Computed values

- cubic BaTiO3 [No. 221]: r2SCAN0 elastic tensor component C33 341 GPa, elastic tensor component C44 147 GPa, elastic tensor component C66 147 GPa; vs experiment: C44 108 GPa (cubic, single crystal, paraelectric phase)
- As1 La1 Sb1 Y1 [No. 160]: r²SCAN elastic tensor component C33 108.0 GPa, elastic tensor component C44 54.23 GPa, Poisson's ratio (Voigt–Reuss–Hill average) 0.244, longitudinal acoustic velocity (polycrystalline average) 4.516 km/s, speed of sound (shear waves, polycrystal) 2.628 km/s, Debye characteristic temperature from elastic data 280.1 K
- galena (PbS) [No. 225]: vdW-DF3-opt2 elastic tensor component C33 143 GPa, elastic tensor component C44 19.2 GPa, elastic tensor component C66 19.2 GPa; vs experiment: C44 24.8 GPa (300 K)
- eskolaite (Cr2O3): RPBE elastic tensor component C33 304 GPa, elastic tensor component C44 133 GPa, elastic tensor component C66 89.6 GPa; vs experiment: C33 362 GPa (single crystal), C44 159 GPa (single crystal)